With r2SCAN+U, we obtain for Co$_2$BaO$_4$ (#82) a crystallographic density D$_x$ of 4.66 g/cm^3.

With r2SCAN meta-GGA, we obtain for BaLi$_4$N$_2$ (#47) a computed energy gap of 0.58 eV.

With r2SCAN meta-GGA, we obtain for AuAgMg (#194) a shear modulus of 19.8 GPa and an E of 55 GPa.

Calculations on BiCaRb (#62) with r2SCAN meta-GGA yield a crystallographic density D$_x$ of 4.64 g/cm^3, an energy above the lowest-energy combination of other phases of 32 meV per atom and a crystal binding energy relative to isolated atoms of 2.56 eV atom⁻¹.

Calculations on Hg$_6$Cs$_2$Te$_7$ (#102) with r2SCAN+rVV10 yield an O$_2$ mass uptake (step 1) of 2.0 %.

Calculations on Li$_3$GeSb$_3$Te$_7$ (#146) with r2SCAN+rVV10, averaged at 300 K yield an average hole effective mass of 0.37 m0.

With r2SCAN+rVV10, we obtain for V$_4$SiSb$_2$ (#140) a net transport spin polarization along the majority-spin direction of 0.0 %, a v$_F$ (rms) of 1.90 10⁵ m/s, a smallest principal plasma frequency of 1.61 eV, a product of bulk resistivity and electron mean free path of 28.1 10⁻¹⁶ Ω m², a (ρλ)_min (best transport axis) of 17.7 10⁻¹⁶ Ω m² and a ρλ along the worst axis of 39.7 10⁻¹⁶ Ω m².

With r2SCAN+rVV10, we obtain for the (0001) surface plane of ilmenite-type calcium metastannate (against: InP) a depth of the valence band maximum below the vacuum level in semilocal DFT of 4.46 eV and a surface electron affinity (semilocal DFT) of 0.67 eV. In the lab, CaSnO3 (Pnma) shows a surface ionisation energy of 8.207 eV (film, 17 nm, in situ UPS).